First-principles data

[PBEsol] zircon-type LuPO4 (space group I41/amd): mean linear thermal expansion coefficient at 300 K = 4.529 10⁻⁶/K, thermal expansion coefficient across the c axis at 300 K = 4.160 10⁻⁶/K, thermal expansion coefficient along the c axis at 300 K = 5.266 10⁻⁶/K, mean Grüneisen parameter at 300 K = 0.858, heat capacity at constant pressure at 300 K = 100.98 J/(mol K), entropy at 298.15 K = 99.42 J/(mol K); vs lab value: linear thermal expansion coefficient 6.44 10⁻⁶/K (zircon, 298 to 1273 K, average over axes, high-temperature XRD), linear thermal expansion coefficient 6 10⁻⁶/K (in the basal plane, 298 to 1273 K, high-temperature powder XRD), linear thermal expansion coefficient 7.2 10⁻⁶/K (along c, 298 to 1273 K, high-temperature powder XRD), heat capacity 99.72 J/(mol K) (298.15 K, fit to adiabatic and drop calorimetry), standard entropy 99.72 J/(mol K) (298.15 K, adiabatic calorimetry)
[PBEsol] La2PTe (space group P4/mmm): mean linear thermal expansion coefficient at 300 K = 11.04 10⁻⁶/K, mean Grüneisen parameter at 300 K = 1.734, heat capacity at constant pressure at 300 K = 98.88 J/(mol K), entropy at 298.15 K = 157.20 J/(mol K)
[PBE] HLi (space group Fm-3m) (remark: doubtful): mean linear thermal expansion coefficient at 300 K = 30.28 10⁻⁶/K, mean Grüneisen parameter at 300 K = 1.179, heat capacity at constant pressure at 300 K = 28.06 J/(mol K), entropy at 298.15 K = 18.798 J/(mol K); vs lab value: linear thermal expansion coefficient 41.9 10⁻⁶/K (polycrystal, 300 to 533 K, mean, pressed rods, dilatometry), heat capacity 27.9 J/(mol K) (298.15 K), standard entropy 20 J/(mol K) (298.15 K)
[LDA] ordered Cs0.5Rb0.5I (space group P4/mmm): mean linear thermal expansion coefficient at 300 K = 29.77 10⁻⁶/K, mean Grüneisen parameter at 300 K = 1.459, heat capacity at constant pressure at 300 K = 51.46 J/(mol K), entropy at 298.15 K = 118.44 J/(mol K)
[PBEsol] zinc-blende ZnS (space group F-43m): mean linear thermal expansion coefficient at 300 K = 6.335 10⁻⁶/K, mean Grüneisen parameter at 300 K = 0.774, heat capacity at constant pressure at 300 K = 45.16 J/(mol K), entropy at 298.15 K = 58.74 J/(mol K); vs lab value: linear thermal expansion coefficient 6.6 10⁻⁶/K (zinc blende, 298 K), Grüneisen parameter -0.14 (zincblende, low-temperature limit, from thermal expansion), heat capacity 46 J/(mol K) (298.15 K, evaluated table of thermochemical data), standard entropy 57.7 J/(mol K) (sphalerite, 298.15 K)
[PET-OMAD-S (machine-learned potential)] B2 RuZr: mean linear thermal expansion coefficient at 300 K = 6.836 10⁻⁶/K, mean Grüneisen parameter at 300 K = 1.627, heat capacity at constant pressure at 300 K = 47.48 J/(mol K), entropy at 298.15 K = 63.02 J/(mol K)
[PBEsol] zinc-blende AlSb: mean linear thermal expansion coefficient at 300 K = 3.816 10⁻⁶/K, mean Grüneisen parameter at 300 K = 0.479, heat capacity at constant pressure at 300 K = 45.64 J/(mol K), entropy at 298.15 K = 66.68 J/(mol K); vs lab value: linear thermal expansion coefficient 4.88 10⁻⁶/K (zincblende), Grüneisen parameter 0.6 (high-temperature value, thermal expansion), heat capacity 48.4 J/(mol K) (zincblende), standard entropy 64.2 J/(mol K) (sphalerite, 298 K, low-temperature calorimetry)
[PBEsol] Lu3TiH8 (space group Pm-3m): mean linear thermal expansion coefficient at 300 K = 5.746 10⁻⁶/K, mean Grüneisen parameter at 300 K = 1.006, heat capacity at constant pressure at 300 K = 124.8 J/(mol K), entropy at 298.15 K = 157.2 J/(mol K)
[PET-OMAD-S (machine-learned potential)] ordered Ba0.5Sr0.5F2 (space group P4/mmm): mean linear thermal expansion coefficient at 300 K = 20.46 10⁻⁶/K, mean Grüneisen parameter at 300 K = 1.813, heat capacity at constant pressure at 300 K = 71.58 J/(mol K), entropy at 298.15 K = 91.59 J/(mol K)
[PET-OMAD-S (machine-learned potential)] KI (space group Fm-3m), at 1 GPa: mean linear thermal expansion coefficient at 300 K = 31.89 10⁻⁶/K, mean Grüneisen parameter at 300 K = 1.605, heat capacity at constant pressure at 300 K = 51.40 J/(mol K), entropy at 298.15 K = 103.54 J/(mol K); vs lab value: KI (Fm-3m) at ambient pressure: Grüneisen parameter 1.63 (298.15 K, thermodynamic), heat capacity 52.8 J/(mol K) (300 K), standard entropy 106.3 J/(mol K) (298.15 K, evaluated compilation); KI (rock-salt, Fm-3m) at ambient pressure: linear thermal expansion coefficient 43 10⁻⁶/K
[PET-OMAD-S (machine-learned potential)] KH (space group Fm-3m) (remark: doubtful): mean linear thermal expansion coefficient at 300 K = 46.15 10⁻⁶/K, mean Grüneisen parameter at 300 K = 1.413, heat capacity at constant pressure at 300 K = 39.66 J/(mol K), entropy at 298.15 K = 52.58 J/(mol K); vs lab value: linear thermal expansion coefficient 31.9 10⁻⁶/K (295 to 543 K, in situ synchrotron powder XRD), heat capacity 38 J/(mol K) (298 K)
[PBEsol] B3NP2 (space group Imm2): mean linear thermal expansion coefficient at 300 K = 3.492 10⁻⁶/K, mean Grüneisen parameter at 300 K = 0.917, heat capacity at constant pressure at 300 K = 81.42 J/(mol K), entropy at 298.15 K = 50.610 J/(mol K)
[PET-OMAD-S (machine-learned potential)] C4Nb3Ti (space group Pm-3m): mean linear thermal expansion coefficient at 300 K = 7.725 10⁻⁶/K, mean Grüneisen parameter at 300 K = 2.165, heat capacity at constant pressure at 300 K = 149.36 J/(mol K), entropy at 298.15 K = 138.16 J/(mol K)
[PBE] NaCl-type MgTe: mean linear thermal expansion coefficient at 300 K = 21.48 10⁻⁶/K, mean Grüneisen parameter at 300 K = 1.995, heat capacity at constant pressure at 300 K = 50.04 J/(mol K), entropy at 298.15 K = 82.02 J/(mol K); vs lab value: MgTe (phase not stated): standard entropy 74.5 J/(mol K) (298 K)
[PBEsol] AlB2-type B2Nb: mean linear thermal expansion coefficient at 300 K = 5.585 10⁻⁶/K, mean Grüneisen parameter at 300 K = 1.698, heat capacity at constant pressure at 300 K = 49.44 J/(mol K), entropy at 298.15 K = 39.09 J/(mol K); vs lab value: linear thermal expansion coefficient 8 10⁻⁶/K (300 to 1300 K), heat capacity 47.78 J/(mol K), standard entropy 37.7 J/(mol K) (298 K)
[PET-OMAD-S (machine-learned potential)] fcc Cu, at 1.5 gigapascals: mean linear thermal expansion coefficient at 300 K = 15.03 10⁻⁶/K, mean Grüneisen parameter at 300 K = 2.061, heat capacity at constant pressure at 300 K = 24.09 J/(mol K), entropy at 298.15 K = 31.35 J/(mol K); vs lab value: Cu (fcc, Fm-3m) at ambient pressure: linear thermal expansion coefficient 17.7 10⁻⁶/K (298 to 573 K), Grüneisen parameter 1.96, heat capacity 24.5 J/(mol K) (293 K), standard entropy 33.1 J/(mol K) (298 K)
[PET-OMAD-S (machine-learned potential)] V2MoB6 (space group R-3m): mean linear thermal expansion coefficient at 300 K = 4.650 10⁻⁶/K, mean Grüneisen parameter at 300 K = 1.093, heat capacity at constant pressure at 300 K = 143.64 J/(mol K), entropy at 298.15 K = 117.00 J/(mol K)
[PET-OMAD-S (machine-learned potential)] B2 AuMg: mean linear thermal expansion coefficient at 300 K = 21.17 10⁻⁶/K, mean Grüneisen parameter at 300 K = 2.389, heat capacity at constant pressure at 300 K = 49.34 J/(mol K), entropy at 298.15 K = 81.02 J/(mol K); vs lab value: heat capacity 49.8 J/(mol K) (290 to 373 K, mean over 17-100 C)
[PET-OMAD-S (machine-learned potential)] Mg6SbAs3 (space group Cm): mean linear thermal expansion coefficient at 300 K = 21.75 10⁻⁶/K, mean Grüneisen parameter at 300 K = 1.809, heat capacity at constant pressure at 300 K = 241.6 J/(mol K), entropy at 298.15 K = 340.7 J/(mol K)
[PBEsol] rock-salt NSc: mean linear thermal expansion coefficient at 300 K = 7.642 10⁻⁶/K, mean Grüneisen parameter at 300 K = 1.752, heat capacity at constant pressure at 300 K = 38.18 J/(mol K), entropy at 298.15 K = 29.92 J/(mol K); vs lab value: linear thermal expansion coefficient 8.4 10⁻⁶/K (face-centred cubic, 293 to 1343 K), heat capacity 37 J/(mol K), standard entropy 7.1 cal/(mol K) (298 K)
[PBEsol] ordered CuI0.5Br0.5 (space group P-4m2): mean linear thermal expansion coefficient at 300 K = 12.95 10⁻⁶/K, mean Grüneisen parameter at 300 K = 1.183, heat capacity at constant pressure at 300 K = 49.14 J/(mol K), entropy at 298.15 K = 88.68 J/(mol K)
[PET-OMAD-S (machine-learned potential)] MgSc (space group R-3m): mean linear thermal expansion coefficient at 300 K = 16.12 10⁻⁶/K, mean Grüneisen parameter at 300 K = 1.323, heat capacity at constant pressure at 300 K = 47.70 J/(mol K), entropy at 298.15 K = 64.76 J/(mol K)
[PBEsol] rock-salt ZnO (space group Fm-3m), at 12 GPa: mean linear thermal expansion coefficient at 300 K = 9.265 10⁻⁶/K, mean Grüneisen parameter at 300 K = 1.782, heat capacity at constant pressure at 300 K = 42.34 J/(mol K), entropy at 298.15 K = 43.66 J/(mol K); vs lab value: ZnO (Fm-3m): linear thermal expansion coefficient 15.9 10⁻⁶/K (nanostructure, 298 K, X-ray powder diffraction); ZnO (P63mc) at ambient pressure: Grüneisen parameter 0.81; ZnO (zincite, P63mc) at ambient pressure: heat capacity 40.25 J/(mol K) (298 K), standard entropy 43.64 J/(mol K) (298 K)
[PET-OMAD-S (machine-learned potential)] N4Sc3Zr (space group Pm-3m): mean linear thermal expansion coefficient at 300 K = 6.419 10⁻⁶/K, mean Grüneisen parameter at 300 K = 1.445, heat capacity at constant pressure at 300 K = 150.72 J/(mol K), entropy at 298.15 K = 119.44 J/(mol K)
[PBEsol] B1 CsI: mean linear thermal expansion coefficient at 300 K = 40.31 10⁻⁶/K, mean Grüneisen parameter at 300 K = 1.642, heat capacity at constant pressure at 300 K = 52.60 J/(mol K), entropy at 298.15 K = 126.20 J/(mol K); vs lab value: CsI (CsCl type, Pm-3m): linear thermal expansion coefficient 48.6 10⁻⁶/K; CsI (Pm-3m): Grüneisen parameter 2 (298.15 K, thermodynamic), heat capacity 52 J/(mol K) (300 K), standard entropy 127 J/(mol K) (298 K)
[PET-OMAD-S (machine-learned potential)] antifluorite GeMg2: mean linear thermal expansion coefficient at 300 K = 20.50 10⁻⁶/K, mean Grüneisen parameter at 300 K = 1.669, heat capacity at constant pressure at 300 K = 71.79 J/(mol K), entropy at 298.15 K = 91.77 J/(mol K); vs lab value: linear thermal expansion coefficient 15 10⁻⁶/K (300 K, quoted from Chung et al.), Grüneisen parameter 1.46 (polycrystal, 295 K, macroscopic value from thermal expansion and calorimetry), heat capacity 16.62 cal/(mol K) (298 K), standard entropy 20.67 cal/(mol K) (298 K)
[PBE] NaCl-type INa: mean linear thermal expansion coefficient at 300 K = 46.48 10⁻⁶/K, mean Grüneisen parameter at 300 K = 1.808, heat capacity at constant pressure at 300 K = 52.82 J/(mol K), entropy at 298.15 K = 101.18 J/(mol K); vs lab value: linear thermal expansion coefficient 44.7 10⁻⁶/K (300 K), Grüneisen parameter 1.74, heat capacity 52.1 J/(mol K) (298 K), standard entropy 98.53 J/(mol K) (298 K)
[PET-OMAD-S (machine-learned potential)] ordered Ta0.75Nb0.25C (space group Pm-3m): mean linear thermal expansion coefficient at 300 K = 6.422 10⁻⁶/K, mean Grüneisen parameter at 300 K = 2.058, heat capacity at constant pressure at 300 K = 37.36 J/(mol K), entropy at 298.15 K = 44.88 J/(mol K)
[PBEsol] FLi (space group Fm-3m), at 20 gigapascals: mean linear thermal expansion coefficient at 300 K = 12.88 10⁻⁶/K, mean Grüneisen parameter at 300 K = 1.353, heat capacity at constant pressure at 300 K = 35.66 J/(mol K), entropy at 298.15 K = 24.78 J/(mol K); vs lab value: FLi (Fm-3m) at ambient pressure: linear thermal expansion coefficient 36 10⁻⁶/K, heat capacity 42 J/(mol K) (single crystal, at 273 or 293 K), standard entropy 35.65 J/(mol K) (298.15 K); FLi (rock salt, Fm-3m) at ambient pressure: Grüneisen parameter 1.598 (single crystal, 295 K, from expansion, bulk modulus and heat capacity)
[PBEsol] bcc Mo: mean linear thermal expansion coefficient at 300 K = 4.935 10⁻⁶/K, mean Grüneisen parameter at 300 K = 1.632, heat capacity at constant pressure at 300 K = 23.77 J/(mol K), entropy at 298.15 K = 28.67 J/(mol K); vs lab value: linear thermal expansion coefficient 5.3 10⁻⁶/K (273 to 293 K), Grüneisen parameter 1.57 (bcc), heat capacity 24 J/(mol K) (bcc, 293 K), standard entropy 28.7 J/(mol K) (298 K)
[PBEsol] ordered ZnSe0.5S0.5 (space group P-4m2): mean linear thermal expansion coefficient at 300 K = 6.911 10⁻⁶/K, mean Grüneisen parameter at 300 K = 0.805, heat capacity at constant pressure at 300 K = 46.44 J/(mol K), entropy at 298.15 K = 65.56 J/(mol K)
[PET-OMAD-S (machine-learned potential)] AgRhSc2 (space group P4/mmm): mean linear thermal expansion coefficient at 300 K = 12.81 10⁻⁶/K, mean Grüneisen parameter at 300 K = 1.943, heat capacity at constant pressure at 300 K = 97.16 J/(mol K), entropy at 298.15 K = 146.32 J/(mol K)